Simulation summary

Calculations on PtBrF in P3m1, #156 with r2SCAN+rVV10 yield a net magnetic moment μ of 0.0 μB/atom.
Calculations on BaPtAs in P-6m2 with r2SCAN+rVV10 yield a net magnetic moment μ of 0.0 μB/atom.
Calculations on PbS in P2<sub>1</sub>/m, #11 with r²SCAN yield a net magnetic moment μ of 0.0 μB/atom.
With r2SCAN+rVV10, we obtain for MgBeGeSe4 in I-4 a net magnetic moment μ of 0.0 μB/atom.
With r2SCAN+rVV10, we obtain for ZrPdIn in P-62m, #189 a net magnetic moment μ of 0.0 μB/atom.
Calculations on BiMnO<sub>3</sub> in P2<sub>1</sub>/c, #14 with r2SCAN+U yield a net magnetic moment μ of 0.8 μB/atom. As measured, BiMnO3 (perovskite) has a saturation moment per atom of 0.72 μB.
With RPBE+U, we obtain for Gd<sub>2</sub>LuScO<sub>6</sub> in P2<sub>1</sub>/c, #14 a net magnetic moment μ of 1.4 μB/atom.
Calculations on KNiCl<sub>3</sub> in P6<sub>3</sub>cm, #185 with r2SCAN+U+rVV10 yield a net magnetic moment μ of 0.0 μB/atom.
Calculations on LuPS in Pnma, #62 with r²SCAN yield a net magnetic moment μ of 0.0 μB/atom.
Calculations on Rb<sub>2</sub>TiAs<sub>2</sub> in Ibam, #72 with r2SCAN+rVV10 yield a net magnetic moment μ of 0.0 μB/atom.
With r2SCAN+U, we obtain for BaFeO<sub>3</sub> in Cmcm, #63 a net magnetic moment μ of 0.0 μB/atom. Experimentally, BaFeO3 (cubic perovskite, Pm-3m) has a saturation moment per atom of 0.7 μB (powder, in a saturating field, magnetisation).
Calculations on CrPS<sub>3</sub> in P31m, #157 with r²SCAN yield a net magnetic moment μ of 0.0 μB/atom.
With HSE, we obtain for CaSiN2 in P41212 a net magnetic moment μ of 0.0 μB/atom.
With r2SCAN+rVV10, we obtain for Na<sub>2</sub>CuNiCl<sub>6</sub> in P2<sub>1</sub>/c, #14 a net magnetic moment μ of 0.0 μB/atom.
Calculations on Ba<sub>2</sub>TeBr<sub>2</sub>Cl in I4/mmm, #139 with GGA-PBE yield a net magnetic moment μ of 0.0 μB/atom.
With r²SCAN, we obtain for Ti<sub>3</sub>Ni<sub>2</sub> in P-3m1, #164 (using the Al<sub>3</sub>Ni<sub>2</sub> cell parameters) a net magnetic moment μ of 0.5 μB/atom.
Calculations on HfNi<sub>2</sub>Si<sub>3</sub> in I4/mmm, #139 with r²SCAN yield a net magnetic moment μ of 0.0 μB/atom.
Calculations on CsCaNi<sub>4</sub>As<sub>4</sub> in P4/mmm, #123 with GGA-PBE yield a net magnetic moment μ of 0.0 μB/atom.
Calculations on H<sub>4</sub>BIO<sub>4</sub> in P2<sub>1</sub>, #4 with r2SCAN+D4 yield a net magnetic moment μ of 0.0 μB/atom.
Calculations on CaNb<sub>2</sub>O<sub>6</sub> in P-31m, #162 with HSE yield a net magnetic moment μ of 0.0 μB/atom.
With r²SCAN, we obtain for Th<sub>21</sub>As<sub>4</sub>O<sub>36</sub> in P-6, #174 a net magnetic moment μ of 0.0 μB/atom.
Calculations on BaSO<sub>4</sub> in I4<sub>1</sub>/amd, #141 with HSE yield a net magnetic moment μ of 0.0 μB/atom.
With r²SCAN, we obtain for Li<sub>3</sub>CuO<sub>2</sub> in Ibam, #72 a net magnetic moment μ of 0.0 μB/atom.
Calculations on Ba3CaPt2 in R3m with r²SCAN yield a net magnetic moment μ of 0.0 μB/atom.
With r²SCAN, we obtain for NbCoCuAl<sub>4</sub> in P4/mmm, #123 a net magnetic moment μ of 0.0 μB/atom.
Calculations on Th<sub>3</sub>CN<sub>2</sub> in P-3m1, #164 with GGA-PBE yield a net magnetic moment μ of 0.0 μB/atom.
Calculations on Mn<sub>4</sub>CoGe<sub>4</sub> in Pmm2, #25 with r²SCAN yield a net magnetic moment μ of 1.5 μB/atom.
Calculations on CsTlSO4 in P-3m1 with r2SCAN+rVV10 yield a net magnetic moment μ of 0.0 μB/atom.
With GGA-PBE, we obtain for defect chalcopyrite CdIn<sub>2</sub>Te<sub>4</sub> in I-4, #82 a net magnetic moment μ of 0.0 μB/atom.
With r2SCAN+rVV10, we obtain for Li<sub>2</sub>AgSi in F-43m, #216 a net magnetic moment μ of 0.0 μB/atom.
Calculations on SnS in Ama2 with rev-vdW-DF2 yield a net magnetic moment μ of 0.0 μB/atom.
With HSE, we obtain for Li<sub>2</sub>ZnO<sub>2</sub> in P-4m2, #115 a net magnetic moment μ of 0.0 μB/atom.